r2SCAN meta-GGA gives ScHf3Ti2 intermetallic in Amm2 an average DOS within approximately ±0.4 eV of the Fermi level of 0.900 states/eV per atom, a frequency of the highest optical mode at Γ in the computed cell of 240.1 cm⁻¹ and a ScTi5–ScHf5 mixing energy (P-62m endmembers as reference) of 30.68 meV/atom.

HSE06+D3(BJ) gives NbSn2PtSe8 (niobium tin platinum selenide) in P2/m (constrained to the NbSn2PtS8 lattice) an average DOS within approximately ±0.4 eV of the Fermi level of 0.237 states/eV per atom.

r2SCAN meta-GGA predicts that Cu substituting for Pt (site 3 of 5) in RuPt12Pd3 in P4/mmm (1 in 24) has an average DOS within approximately ±0.4 eV of the Fermi level of 1.362 states/eV per atom.

vdW-DF predicts that Ta6W5Nb in Immm has an average DOS within approximately ±0.4 eV of the Fermi level of 0.868 states/eV per atom.

r2SCAN-L gives Zr4InTe8 (zirconium indium telluride) in R-3m an average DOS within approximately ±0.4 eV of the Fermi level of 0.422 states/eV per atom.

r2SCAN meta-GGA gives Ti2W10Al3Cu intermetallic in Fmm2 an average DOS within approximately ±0.4 eV of the Fermi level of 0.744 states/eV per atom.

DFT (PBEsol) gives a neutral missing O atom (VO) in quadruple perovskite Fe4Cu3CdO12 (simulation box of 40 atoms) an average DOS within approximately ±0.4 eV of the Fermi level of 0.560 states/eV per atom, a spin polarisation near the Fermi level of -26.51 %, a total spin magnetic moment of the cell of 15.95 μ_B and a maximum atom-resolved spin moment of 2.169 μ_B.

r2SCAN+rVV10+SOC predicts that a vanadium dopant on a Nb site in Nb2Ni9Cu intermetallic in P4/mmm (substituted fraction x = 1/8) has an average DOS within approximately ±0.4 eV of the Fermi level of 0.705 states/eV per atom.

DFT (PBEsol) predicts that a Zn dopant on a Cu site (ZnCu) in Ta2CuAl5 intermetallic in P4/mmm (substituted fraction x = 1/4) has an average DOS within approximately ±0.4 eV of the Fermi level of 0.473 states/eV per atom.

DFT (PBEsol) gives ordered Cd0.25Hg0.75SbAs in R3m an average DOS within approximately ±0.4 eV of the Fermi level of 0.360 states/eV per atom, a frequency of the highest optical mode at Γ in the computed cell of 178.8 cm⁻¹ and a HgSbAs–CdSbAs mixing energy (R3m endmembers as reference) of 3.487 meV/atom.

DFT (PBEsol) gives Nb substituting for Zr in Zr3Ta2Ge3 in P63/mcm (1 in 12) an average DOS within approximately ±0.4 eV of the Fermi level of 0.597 states/eV per atom.

BEEF-vdW gives a Sr dopant on a Ba site (SrBa) in Ba2TiRuO6 (barium titanium ruthenium oxide) in I4/mmm (substituted fraction x = 1/6) an average DOS within approximately ±0.4 eV of the Fermi level of 0.274 states/eV per atom, a spin polarisation near the Fermi level of -66.64 %, a total spin magnetic moment of the cell of 6.001 μ_B and a maximum atom-resolved spin moment of 1.371 μ_B.

DFT-LDA gives Ta2WN3 in P3 (-4.5% biaxial strain in the (0001) plane) an average DOS within approximately ±0.4 eV of the Fermi level of 0.395 states/eV per atom.

DFT-LDA predicts that a P dopant on a C site (PC) (next to 3 Mo and 3 Ti) in Ti5Mo3C2N2 in C2 (substituted fraction x = 1/6) has an average DOS within approximately ±0.4 eV of the Fermi level of 0.670 states/eV per atom.

r2SCAN+SOC predicts that a neutral missing Si atom (VSi) (next to 6 Ir and 3 Ti) in TiIrSi (titanium iridium silicide) in P31m (simulation box of 27 atoms) (remark: doubtful: the average over energy may be far from the value at the Fermi level itself, and can even change the other way) has an average DOS within approximately ±0.4 eV of the Fermi level of 0.576 states/eV per atom.

HISS gives a neutral Ga interstitial in Mg2HfGa5 in P-1 (32-atom cell) (remark: doubtful) an average DOS within approximately ±0.4 eV of the Fermi level of 0.270 states/eV per atom.

rev-vdW-DF2 predicts that PdPtTe2 (palladium platinum telluride) in P-6m2 (superlattice period 4 + 4) (remark: doubtful: the k-mesh, or the interpolation on it, may be too coarse) has an average DOS within approximately ±0.4 eV of the Fermi level of 0.552 states/eV per atom.

r2SCAN meta-GGA predicts that a La dopant on an Y site (LaY) in Y2HfN3 (yttrium hafnium nitride) in I4/mmm (substituted fraction x = 1/10) has an average DOS within approximately ±0.4 eV of the Fermi level of 0.182 states/eV per atom.

MVS predicts that CrPt3 intermetallic in I4/mmm (AFM, alternating (001) planes) has an average DOS within approximately ±0.4 eV of the Fermi level of 0.878 states/eV per atom and a maximum atom-resolved spin moment of 3.357 μ_B. In the lab, CrPt3 (Pm-3m) shows an ordered moment of 2.88 μB (for Cr, polarized neutron diffraction).

TASK gives Li substituting for Au in Nb6RuAu in Pm-3 (1 in 4) an average DOS within approximately ±0.4 eV of the Fermi level of 0.698 states/eV per atom.

v2-sregTM gives ThHg3 in P63/mmc an average DOS within approximately ±0.4 eV of the Fermi level of 0.605 states/eV per atom.

HISS gives Mn4AlGe (manganese aluminum germanide) in Pmc2_1 an average DOS within approximately ±0.4 eV of the Fermi level of 0.333 states/eV per atom, a spin polarisation near the Fermi level of -25.03 % and a maximum atom-resolved spin moment of 4.077 μ_B.

r2SCAN meta-GGA gives a neutral Ca-on-Ga antisite in Ca2Cu3Ga in P63/mmc (36-atom cell) an average DOS within approximately ±0.4 eV of the Fermi level of 0.475 states/eV per atom.

HSE12 gives a Sr dopant on a La site (SrLa) (6-fold site) in La3Pt9AlB2 (lanthanum platinum aluminum boride) in P-3m1 (substituted fraction x = 1/6) an average DOS within approximately ±0.4 eV of the Fermi level of 0.133 states/eV per atom.